First-principles data

At the r2SCAN level, triclinic Rb₃In(IO₃)₆ (P1̄) shows an E above hull of 0.0 meV per atom, an atomisation energy per atom of 3.09 eV per atom, a volumetric mass density of 4.82 g cm⁻³ and a DFT+SOC formation energy of -0.817 eV per atom. According to r²SCAN+U, monoclinic strontium calcium manganese oxide Sr₆CaMn₄O₁₃ (P2₁) has an average atomic basin volume of strontium from Bader analysis of 16.3 Å3, an average atomic basin volume of calcium from Bader analysis of 11.8 Å3, an average atomic basin volume of manganese from Bader analysis of 9.4 Å3 and an average atomic basin volume of oxygen from Bader analysis of 14.1 Å3. According to PET-OMat-S (machine-learned potential), trigonal barium lanthanum gallium germanide BaLaGa₂Ge₂ (P3̄m1) has a B0 of 51 GPa. At the r2SCAN level, orthorhombic silver(I) dicyanamide (Pnma) (uniaxial strain ε = -2% along [001]) shows a cell volume per atom of 14.6 Å³ per atom. In experiments on unstrained AgC2N3 (Pnma), the volume is 14.53 Å³/atom (diffraction). At the r²SCAN+U+rVV10 level, KTl2VCl5 (Immm) shows an effective mass of electrons of 1.90 m0. According to r2SCAN, tetragonal CaAlGeF (P4/nmm) has an E above hull of 42 meV per atom, an atomisation energy per atom of 4.46 eV per atom and a volumetric mass density of 3.67 g cm⁻³. At the r2SCAN level, monoclinic Na₂DyIO₆ (P2₁/c) shows a cell volume per atom of 12.6 Å³ per atom. According to r²SCAN+rVV10, tetragonal calcium tin telluride CaSn₄Te₅ (P4/mmm) has a B0 of 46 GPa. At the r²SCAN+rVV10 level, K2HoBiS4 (P2/m) shows a b-axis electron effective mass of 0.24 m0, a me* (5° from [100]) of 0.53 m0 and an electron mass 5° off the ab-plane normal of 3.1 m0. At the r2SCAN level, orthorhombic AgCuSbO₄ (Imma) shows a magnetic moment on the copper atom of 0.64 μB. At the r2SCAN level, TiNi9Sn2 (P4/mmm) (remark: metallic, and in good metals electrons carry most of the heat) shows a B/G of 2.17, a compressional wave velocity of 5.83 km s⁻¹, a S-wave velocity VS of 3.11 km s⁻¹, a vm of 3.47 km s⁻¹, a characteristic Debye temperature Θ of 450 K and a glass limit of κ_lat of 1.3 W/m-K. According to HSE06, tetragonal FeSb₂O₆ (P4₂/mnm) has a hole effective mass along the heaviest direction of 18 m0, a hole DOS mass mdh of 8.3 m0 and a Nv at 300 K of 6e+20 per cm³. According to r2SCAN, monoclinic Na₂MgGeO₄ (Pc) (for T = 600 K) has a lattice thermal conductivity (kL) of 3.8 W/m-K, a lattice thermal conductivity κl in the absence of isotopic disorder of 3.8 W/m-K, a polycrystalline lattice thermal conductivity (100 nm grain size) of 3.0 W/m-K, a lattice thermal diffusivity (D_lat) of 1.3 mm²/s, an isochoric heat capacity Cv of 2.87 MJ/(m³ K) and a heat-capacity-weighted anharmonic linewidth-to-frequency ratio in percent of 4.3. At the r2SCAN level, hexagonal manganese zinc phosphide Mn₆ZnP₄ (P6̄m2) shows a largest sphere-integrated spin magnetic moment of 3.18 μB. According to r2SCAN, Mn4Co3Rh (I4/mmm) has a product of resistivity and electron mean free path along the least favourable axis of 11.7 ×10⁻¹⁶ Ω m² and a transport spin polarisation of 61 %. At the rMS-RPBEl level, trigonal indium nickel gallium fluoride InNiGaF₆ (P312) shows an effective mass of electrons of 4.21 m0. According to r2SCAN, orthorhombic RhSbS (Pca2₁) has an E above hull of 0.0 meV per atom, an atomisation energy per atom of 4.32 eV per atom, a volumetric mass density of 7.62 g cm⁻³ and a DFT+SOC formation energy of -0.667 eV per atom. Experiment gives RhSbS (pyrite-type derivative) a density of 7.79 g/cm³ (298 K, ordered, X-ray density). According to r²SCAN with HSE06 band edges, IrSn₂ on top of InAlP₂ (110) (remark: this method failed its lab check) has an n-type barrier height of 1.20 eV and a p-type barrier height of 1.04 eV. At the r2SCAN level, rhombohedral sodium calcium iridium oxide NaCa₃IrO₆ (R3̄c) shows a sodium electric field gradient (Vzz) of -1.42 ×10²¹ V/m², a ηQ(Na) of 0.23, an absolute value of eQV_zz/h at the sodium nucleus of 3.58 MHz, a highest ν_NQR(Na) of 1.81 MHz, a calcium electric field gradient (Vzz) of -2.63 ×10²¹ V/m² and a ηQ(Ca) of 0.46. According to r2SCAN, tetragonal USbN (P4/nmm) has a total DOS at the Fermi energy calculated with SOC of 1.05 per eV per atom. At the r2SCAN level, rhombohedral lithium tantalum oxide Li₇TaO₆ (R3) shows a depth of the electron polaron state below the conduction band minimum of 2.08 eV and a self-trapping energy of the electron polaron of 0.88 eV. At the r²SCAN+rVV10 level, monoclinic silver iridium bromide Ag₃IrBr₇ (Cm) shows a cell volume per atom of 28.0 Å³ per atom. At the r²SCAN+rVV10 level, I41/a SrWO4(101) on P63/mmc LiO(0001) shows an interface separation energy of 1.16 J/m², a minimum interfacial distance of 1.81 Å and an interfacial dipole energy of 0.701 eV. At the r²SCAN with spin–orbit coupling level, electrons in CdZnSi2P4 (I-4) shows a S at carrier concentration 1e+18 cm⁻³ and T = 600 K of -572 uV/K, a S at carrier concentration 1e+19 cm⁻³ and T = 600 K of -378 uV/K, a S at carrier concentration 1e+20 cm⁻³ and T = 600 K of -204 uV/K and a S at carrier concentration 1e+21 cm⁻³ and T = 600 K of -76 uV/K.